First-principles data

With r2SCAN, we obtain for orthorhombic YHfAg₄ (space group Cmmm) a cell volume per atom of 19.7 Å³ per atom.
With r2SCAN+rVV10, we obtain for C16H12N2 (space group P21/c) a cell volume per atom of 8.7 Å³ per atom.
With r2SCAN+U, we obtain for triclinic Bi₂CuF₁₁ (space group P-1) a cell volume per atom of 14.3 Å³ per atom.
With LDA, we obtain for rhombohedral AuCuBr₆ (space group R-3) a cell volume per atom of 24.5 Å³ per atom.
Calculations on trigonal BaV₂PdO₈ (space group P-3) with SevenNet-l3i5 (machine-learned potential) yield a cell volume per atom of 15.4 Å³ per atom.
With r2SCAN, we obtain for monoclinic Tm₂CuB₄O₁₀ (space group P2₁/c) a cell volume per atom of 8.8 Å³ per atom. In experiments on Tm2CuB4O10 (P21/c), the volume is 8.90 Å³/atom (diffraction).
With r2SCAN+rVV10, we obtain for BaLaCuTe3 (space group Pnma) a cell volume per atom of 33.2 Å³ per atom. Experiment gives it a volume of 32.60 Å³/atom (diffraction).
With SevenNet-0 (machine-learned potential), we obtain for rhombohedral LaRu₁₂B₆ (space group R-3m) a cell volume per atom of 12.7 Å³ per atom.
Calculations on Sc6WO12 (space group R-3) with PET-MAD-S 1.6 (machine-learned potential) yield a cell volume per atom of 11.3 Å³ per atom. In the lab, Sc6WO12 (R-3) shows a volume of 11.64 Å³/atom (diffraction).
Calculations on orthorhombic BaSr₃SeTe₃ (space group Amm2) with PET-OMAD-S (machine-learned potential) yield a cell volume per atom of 35.8 Å³ per atom.
With r2SCAN, we obtain for Hf2SiN4 (space group C2/m) a cell volume per atom of 11.6 Å³ per atom.
Calculations on Ca2AuSn (space group Fm-3m) with r2SCAN yield a cell volume per atom of 25.8 Å³ per atom.
With PBEsol, we obtain for monoclinic FeAuSb₄ (space group P2/m) a cell volume per atom of 22.4 Å³ per atom.
With r2SCAN, we obtain for trigonal LiBaInF₆ (space group P-31c) a cell volume per atom of 15.9 Å³ per atom.
Calculations on Y3Mn2In3 (space group P-62m) with HISS (remark: doubtful) yield a cell volume per atom of 25.4 Å³ per atom.
With r2SCAN, we obtain for cubic LaRhTe (space group F-43m) a cell volume per atom of 25.5 Å³ per atom.